* K3OI in Pm-3m, N on O's site: r2SCAN+rVV10 with HSE06 band edges (+/0) thermodynamic transition level above the valence band edge 0.76 eV, (+/0) thermodynamic transition level below the conduction band edge 1.61 eV
* BaCaLa2Rh in P4/mmm: r²SCAN number of electrons in occupied 4d states per Rh atom 8.4, mean energy of the filled rhodium 4d states measured from the Fermi level -2.69 eV
* MnTi(SO4)3 in R3c: r2SCAN+U (remark: without LO-TO splitting) highest-frequency Γ mode without LO–TO splitting 1331 cm^-1
* Ca5Ge3O11 in P-1, oxygen 1s core state: HSE core-level binding energy referenced to the VBM 526.93 eV
* Mn3Sn2 in Pnma, at 300 K: r²SCAN third-order anharmonic force in classically sampled thermal configurations as a percent of the harmonic force 19, percent 4-phonon contribution to τ⁻¹ of heat-carrying phonons 5, percentage contribution of tunneling to thermal conductivity 9
* RbRuF6 in R-3m: r2SCAN and HSE06 (remark: has imaginary modes) electronic dielectric constant 2.28, refraction index 1.51, birefringence Δn 0.028, reflectance R (hν < Eg) 0.041, clamped-ion polarisability 9.25 Å³ per formula unit, largest ωLO among the polar modes 708 cm^-1
* GaS in R-3m, -0.5% uniaxial strain along [0001]: rev-vdW-DF2 lowest zone-center optical phonon frequency (negative if imaginary) 73.38 cm^-1, isotropic average of the lattice thermal conductivity tensor at 300 K 18.96 W/m·K, lattice contribution to the thermal conductivity normal to the c axis at 300 K 27.02 W/m·K, κL along the c axis at 300 K 2.837 W/m·K, average lattice thermal conductivity of the isotopically pure crystal at 300 K 19.88 W/m·K; vs measured: unstrained GaS (P63/mmc): thermal conductivity = 10 W/(m K) (single crystal, in the basal plane, 295 K, steady-state heat flow)
* ZrNbCSn in P-3m1: WC electronic DOS in a window of about ±0.2 eV centered on the Fermi energy 0.412 states/eV per atom
* A15 Zr3Au in Pm-3n: r²SCAN bulk modulus B 124 GPa
* Rb2LiAlBi2 in Ibam: r2SCAN+SOC (remark: The undoped crystal's own electrons and holes change the coefficient by 10 μV/K or more up to 10¹⁸ per cm³ at 600 K and up to 10¹⁹ at 900 K, and the second set's often at heavier doping and lower temperature too. Those values hang on the gap, and on giving electrons and holes the same relaxation time. r2SCAN usually makes a gap too narrow. HSE06 gives these bands a gap of 0.55 eV) intrinsic Saa(300 K) -353 μV/K, thermoelectric power of the undoped crystal parallel to the b axis at 900 K -402 μV/K
* Sc7Ni2Te2 in Imm2, +3% uniaxial strain along [100], other dimensions held: r²SCAN electronic DOS in a window of about ±0.4 eV centered on the Fermi energy 0.875 states/eV per atom, strain-induced change in total energy 7.670 meV atom⁻¹, uniaxial stress (tension positive) 3.600 GPa
* CsBa2UO5 in Immm: r2SCAN+U hole effective mass along b 40 mₑ
* tetragonal SnO2(110) covered by monoclinic Lu2Si2O7(010): r2SCAN+rVV10 ideal work of separation 1.20 J/m², shortest interatomic distance across the interface 2.02 angstrom, dipole potential step across the interface -1.99 eV
* TlIn3S3 in Pnnm: r2SCAN+rVV10 cell volume per atom 25.6 Å³/atom
* CaCePt4 in F-43m: r²SCAN abs. cross section per particle volume (small sphere in water, 400–700 nm) 15 μm²/μm³, abs. cross section per particle volume (small sphere in water, 700–1350 nm) 4.7 μm²/μm³
* La5SnSe4 in I4/m: r2SCAN+rVV10 calculated band gap with SOC 0.00 eV
* BaSr2TeO6 in R-3: r²SCAN enthalpy of formation -2.46 eV/atom
* Sc2HfIr2 in P-3m1, +1.5% strain applied along the [11-20] axis: PET-MAD-S 1.6 (machine-learned potential) cell volume per atom 19.9 Å³/atom
* C10H12MoO2S4 in P-1: r2SCAN+rVV10 shifted to the HSE06 gap n(589 nm) at 18° from c 1.93, refractive index at 589 nm in a direction 16° from the a axis 2.27, refractive index at 589 nm nearly normal to the ac plane 2.72
* Cs2EuAt4 in I4/mmm: r2SCAN+rVV10 absolute local spin moment on Eu including SOC 6.91 Bohr magnetons
* SrZr3O4F6 in Fm-3m: r²SCAN bulk modulus B 170 GPa
* La2RuPt3Ga4 in P-4m2: r²SCAN absolute value of eQV_zz/h at the ruthenium nucleus 74.3 MHz, max. NQR freq. (Ru) 22.3 MHz
* Ca2CuGa in Fm-3m: r²SCAN electronic DOS in a window of about ±0.2 eV centered on the Fermi energy 0.621 states/eV per atom, average Fermi velocity 6.403 10⁵ m/s, directionally averaged bare plasma frequency 5.551 eV, orientationally averaged ρλ figure of merit 11.11 10⁻¹⁶ Ω m²
* ZnGa2ZrN4 in I-4: r²SCAN (remark: without LO-TO splitting) highest-frequency Γ mode without LO–TO splitting 702 cm^-1
* MgH4C4O6 in C2/c, (111) surface plane, top layer half a layer of H, then O, from the bulk band edges: HSE surface IP 8.41 eV
* YFeRhSi2 in I-4m2: r²SCAN number of electrons in occupied 4d states per Y atom 2.1, mean energy of the filled yttrium 4d states measured from the Fermi level -2.83 eV, number of electrons in occupied 3d states per Fe atom 7.0, mean energy of the filled iron 3d states measured from the Fermi level -1.90 eV, number of electrons in occupied 4d states per Rh atom 8.4, mean energy of the filled rhodium 4d states measured from the Fermi level -3.46 eV
* fluorite-type PtSn2 in Fm-3m: GGA-PBEsol enthalpy of formation -0.48 eV/atom
* TaMoReSe6 in Cm, applied [001]–[010] shear of +2.25%: SevenNet-0+D3(BJ) (machine-learned potential) strain-induced change in total energy 0.445 meV atom⁻¹, stress in shear 0.311 GPa
* MoRu7 in P-6m2: r²SCAN superconducting energy gap 0.39 meV, spread in the pairing gap Δ 45 %, London magnetic penetration depth 40 nm, SC coherence length (ξ) 170 nm, phonon-enhanced Sommerfeld coefficient 24 mJ/(K² mol of formula units), N(EF) for both spins 0.84 per eV per atom
* BaSrSi in P4/nmm: r²SCAN band gap pressure coefficient -81.2 meV/GPa, calculated dE_g/d ln V 2.10 eV, calculated slope of the minimum direct gap vs. ln(V/V0) 2.10 eV, K 25.9 GPa
* Zr2NbZn6 in P6/mmm: r²SCAN CIE 1976 lightness 77, CIELAB red-green coordinate a* 0.00, CIE 1976 b* coordinate 6, chroma C* 6
* BaCu4As2 in R-3m: GGA-PBEsol enthalpy of formation -0.35 eV/atom